Computed values

| crystal | symmetry | case | experimental value | theory | volume per atom [Å3/atom] |
|---|---|---|---|---|---|
| SSe2TeZn4 | P222_1, orthorhombic | 2 + 2 superlattice | - | r²SCAN | 23.2 |
| Ga3Ru4Zr | R-3m, rhombohedral | - | - | r²SCAN | 14.4 |
| PoS23Sn12 | P1, triclinic | - | - | HSE06+D3 | 24.1 |
| O56TaV15Zr8 | R3, rhombohedral | - | - | r²SCAN | 17.8 |
| hcp Rh | - | - | Rh (Fm-3m): volume = 13.75 Å³/atom (diffraction) | rMS-RPBEl | 13.7 |
| RbS2Y | R-3m, rhombohedral | - | volume = 26.95 Å³/atom (302 K, diffraction) | r2SCAN+rVV10 | 27.0 |
| CNZr4 | Cmmm, orthorhombic | - | - | PET-MAD-S 1.6 (machine-learned potential) | 16.6 |
| GeNi2Ru2Si3Sr2 | C2, monoclinic | +1.5% biaxial strain in the (001) plane | - | r2SCAN-L | 18.2 |
| Mg2WRh3 | P4/mmm | - | - | r²SCAN | 14.7 |
| As3C3Mo2Nb4 | C2/c, monoclinic | - | - | r²SCAN | 14.0 |
| AlN3Sc2 | P-3m1, trigonal | -1% biaxial strain in the (0001) plane | - | HSEsol | 10.0 |
| N-Nb2O5 | - | +1% biaxial strain in the (001) plane | unstrained Nb2O5 (C2/c): volume = 11.91 Å³/atom (diffraction) | r²SCAN | 14.4 |
| CdP2Si chalcopyrite | - | - | - | HSE06 | 21.2 |
| In7Se2S7 | P3m1 | - | - | r2SCAN+rVV10 | 24.5 |
| AuI4K5 | I4/mmm, tetragonal | - | - | PBEsol | 41.8 |
| Hf2O7Pb2Sr | I4/mmm, tetragonal | - | - | HISS+SOC | 14.7 |